{"formula": "cesium indium selenide CsInSe₂", "sg": "I4/mcm", "xc": "r²SCAN+rVV10", "net spin moment [μB/atom]": 0.00}
{"formula": "ZrNb2N4", "sg": "P4/mmm", "xc": "r²SCAN", "net spin moment [μB/atom]": 0.00}
{"formula": "potassium silver telluride KAgTe", "sg": "P4/nmm", "xc": "r²SCAN", "high-frequency dielectric constant ε_∞ (r2SCAN)": 5.97}
{"formula": "vanadium iridium boride V₂IrB₂", "sg": "P4/mbm", "case": "wavelength: 633, thickness: 10", "xc": "GGA-PBEsol", "chroma": 3, "flat-surface absorptance averaged over the solar spectrum [%]": 40, "visible light transmission (VLT) at 10 nm film thickness [%]": 19, "spectral bandwidth of optical hyperbolicity [eV]": 0.00, "reflectance difference between polarizations at 633 nm [points]": 14, "⟨σ_abs⟩/V over the 400–700 nm band for a small sphere in H₂O [μm² per μm³]": 10.3}
{"formula": "Nb-doped WS₂ (10^17.4 cm⁻³) grown at 650 °C with an anion share of 0.3", "xc": "VASP (PBEsol with hybrid band edges)", "remark": "an upper limit", "log10 of the compensating charge concentration in cm⁻³": 12}
{"formula": "CaSc2NiC4", "sg": "Immm", "xc": "r²SCAN", "ρ [g cm⁻³]": 4.08, "cohesive energy (E_coh) [eV atom⁻¹]": 5.93, "D(E_F) [per eV per atom]": 0.40}
{"formula": "hexagonal YPdAl", "sg": "P-62m", "xc": "r²SCAN", "enthalpy of formation [eV atom⁻¹]": -0.90}
{"formula": "calcium bismuth fluoride Ca₂BiF", "sg": "P2₁/c", "xc": "r²SCAN+rVV10", "mean atomic volume [Å3/atom]": 25.9}
{"formula": "gallium vanadium carbide GaVC₂", "sg": "R3m", "case": "(112̄0) face, 4.9 Å thick film", "xc": "MACE-MPA-0 (machine-learned potential)", "surface formation energy [J m⁻²]": 1.64}
{"formula": "strontium gold fluoride SrAuF", "sg": "P4/nmm", "xc": "r²SCAN", "G-modulus [GPa]": 10, "Young's modulus [GPa]": 29}
{"formula": "indium aluminum oxide InAlO₃", "sg": "P6₃/mmc", "case": "in the InGaO₃ lattice", "xc": "GLLB-SC", "calculated E_g [eV]": 4.17}
{"formula": "cubic AlAs", "case": "+1.5% uniaxial deformation along [111]", "xc": "LAK", "mean atomic volume [Å3/atom]": 23.8, "experimental value": "unstrained AlAs (F-43m): volume 22.67 Å³/atom (diffraction)"}
{"formula": "ErFeC2", "sg": "Amm2", "xc": "r²SCAN", "enthalpy of formation [eV atom⁻¹]": -0.31}
{"formula": "Mg-Ag-Ga compound Mg₂Ag₅Ga₃", "sg": "I4/m", "xc": "r²SCAN", "ρ [g cm⁻³]": 7.75, "energy relative to competing phases [meV/atom]": 39, "cohesive energy (E_coh) [eV atom⁻¹]": 2.69, "D(E_F) [per eV per atom]": 0.27}
{"formula": "MgSiSe₃", "sg": "I4̄2d", "xc": "r²SCAN+rVV10", "mean atomic volume [Å3/atom]": 25.9}
{"formula": "Li₂MgSiSe₄", "sg": "Pna2₁", "xc": "r²SCAN+rVV10", "ρ [g cm⁻³]": 3.38, "energy relative to competing phases [meV/atom]": 0, "cohesive energy (E_coh) [eV atom⁻¹]": 3.71}
{"formula": "niobium gold copper silicide Nb₂AuCuSi₄", "sg": "P4̄m2", "xc": "PET-MAD-S 1.6 (machine-learned potential)", "lowest zone-centre optic mode frequency (negative when imaginary) [1/cm]": 63.88}
{"formula": "wurtzite CdS", "case": "[112̄0]–[0001] shear strain: +2.25%", "xc": "PBE+D3(BJ)", "effective mass of electrons [m₀]": 0.12, "experimental value": "unstrained CdS (wurtzite, P63mc): electron mass 0.205 m_e (single crystal, exciton magneto-absorption)"}
{"formula": "magnesium zirconium fluoride Mg₃Zr₂F₁₄", "sg": "C2/m", "xc": "r²SCAN", "ρ [g cm⁻³]": 2.61, "energy relative to competing phases [meV/atom]": 81, "cohesive energy (E_coh) [eV atom⁻¹]": 5.38}
{"formula": "CuAu-ordered Ga₂PAs", "xc": "GGA-PBEsol", "remark": "without LO-TO splitting", "top zone-centre optical mode [1/cm]": 343}
{"formula": "gallium vanadium oxide GaV₂O₄", "sg": "I4₁/amd", "xc": "r²SCAN+U", "maximum magnetic moment on an individual atom [μB]": 1.82, "saturation magnetization [T]": 0.00}
{"formula": "Sr-Y-Pd compound SrYPd₆", "sg": "P4/mmm", "xc": "r²SCAN", "enthalpy of formation [eV atom⁻¹]": -0.63}
{"formula": "Ba₄Ti₂O₅Cl₄", "sg": "P4/mmm", "xc": "r²SCAN+U", "mean atomic volume [Å3/atom]": 19.8}
{"formula": "Ta-Pd-Au compound TaPdAu", "sg": "Pnma", "xc": "r²SCAN", "net spin moment [μB/atom]": 0.00}
{"formula": "magnesium cadmium zinc oxide MgCdZn₂O₄", "sg": "Pm", "case": "(100) in-plane biaxial strain of +3%", "xc": "PET-OMat-S (machine-learned potential)", "mean atomic volume [Å3/atom]": 13.5}
{"formula": "LiNO₃", "sg": "R3̄c", "case": "gap: G0W0", "xc": "the Bethe-Salpeter equation (on r²SCAN's bands)", "E_b^BSE (lowest singlet exciton) [eV]": 4.058, "energy offset ΔE of the lowest optically bright exciton from the lowest singlet state [meV]": 1684, "energy spacing from the lowest singlet exciton (S_1) to the first nondark one [meV]": 1684, "total oscillator strength density of the lowest-lying bright exciton [per nm³]": 0.23, "oscillator strength f of the lowest-energy bright exciton, maximized over light polarization [per nm³]": 0.4, "exciton singlet–triplet splitting [meV]": 435.4}
{"formula": "Be", "sg": "P6₃/mmc", "case": "at p = 10 GPa", "xc": "MACE-MPA-0 (machine-learned potential)", "lowest zone-centre optic mode frequency (negative when imaginary) [1/cm]": 507.3}
{"formula": "2H-MoTe₂", "case": "isolated sheet, 1 ML", "xc": "DFT-LDA", "cleavage energy E_cl [J m⁻²]": 0.25}
{"formula": "K₄Ca(CN₂)₃", "sg": "Im3̄m", "xc": "r²SCAN+U, at the ground state's structure", "Eu²⁺ 5d level depth below the CBM (est.) [eV]": 1.19}
{"formula": "Mn-Fe-Co compound MnFe₄Co₅", "sg": "P4/m", "xc": "r²SCAN", "enthalpy of formation [eV atom⁻¹]": -0.23}
{"formula": "Zr₂NbCN₂", "sg": "P3m1", "xc": "GGA-PBEsol", "ρ [g cm⁻³]": 7.533, "mean nearest-neighbour distance [Å]": 2.245, "unit-cell parameter a [Å]": 3.205, "lattice constant c [Å]": 7.816, "mean bond length between the Zr site and its 6 nearest neighbours [Å]": 2.276}
{"formula": "fluorite-type PtGa₂", "sg": "Fm3̄m", "xc": "PET-OMAD-S (machine-learned potential)", "v_L (polycrystal) [km/s]": 3.874, "shear sound speed (polycrystalline) [km/s]": 1.607, "θ_D from elastic constants [K]": 209.4}